ordered Zr0.25Hf0.75N (No. 221)
functional: r2SCAN
remark: without LO-TO splitting
highest Γ-point phonon frequency: 521 cm-1

ordered Ga0.5In0.5N (No. 115)
functional: PET-OMAD-S (machine-learned potential)
remark: without LO-TO splitting
highest Γ-point phonon frequency: 607 cm-1

CdLiPS4 (No. 82)
functional: PBEsol
remark: without LO-TO splitting
highest Γ-point phonon frequency: 544 cm-1

zircon-type LuO4V (No. 141)
functional: PBEsol
remark: without LO-TO splitting
highest Γ-point phonon frequency: 906 cm-1
observed: highest zone-centre phonon = 901 cm⁻¹ (Raman)